compound, symmetry, case, functional, remark, result, expt.
hexagonal TaC2, P6/mmm, on the lattice of TaB2, PW91+SOC, -, N(E) within ~0.2 eV of EF 0.490 states/eV per atom; Fermi velocity averaged over the Fermi surface 7.683 10⁵ m/s, -
tetragonal YTiSn, P4/nmm, -, LDA, "doubtful: the average over energy may be far from the value at the Fermi level itself, and can even change the other way", N(E) within ~0.2 eV of EF 1.098 states/eV per atom, -
hexagonal PbTe, P-6m2, -, PBEsol, -, N(E) within ~0.2 eV of EF 0.321 states/eV per atom; Fermi velocity averaged over the Fermi surface 5.116 10⁵ m/s; Voigt–Reuss–Hill shear modulus 11.88 GPa; aggregate Young's modulus Y (VRH) 32.32 GPa; C11 41.83 GPa; C12 29.72 GPa, "PbTe (Fm-3m): shear modulus 22.6 GPa, Young's modulus 56.9 GPa"
hexagonal close-packed Y, -, -, LDA, -, N(E) within ~0.2 eV of EF 1.916 states/eV per atom; Fermi velocity averaged over the Fermi surface 2.587 10⁵ m/s, -
BaZn, Pm-3m, on the lattice of BaHg, rSCAN, -, N(E) within ~0.2 eV of EF 0.779 states/eV per atom; Fermi velocity averaged over the Fermi surface 6.022 10⁵ m/s, -
β-CoAl, -, -0.5% biaxial strain in the (001) plane, WC, -, N(E) within ~0.2 eV of EF 0.400 states/eV per atom; Fermi velocity averaged over the Fermi surface 2.948 10⁵ m/s, -
C54 TiSi2, Fddd, +1.5% uniaxial strain along [010], r2SCAN, -, N(E) within ~0.2 eV of EF 0.342 states/eV per atom; orientationally averaged unscreened plasma frequency 5.339 eV; directionally averaged resistivity–mean free path product 12.15 10⁻¹⁶ Ω m², unstrained TiSi2 (Fddd): plasma energy 4.2 eV (Drude fit to optical constants)
VS2, -, "freestanding sheet, two layers, parallel, S over a deeper S", PBEsol, -, N(E) within ~0.2 eV of EF 0.686 states/eV per atom, -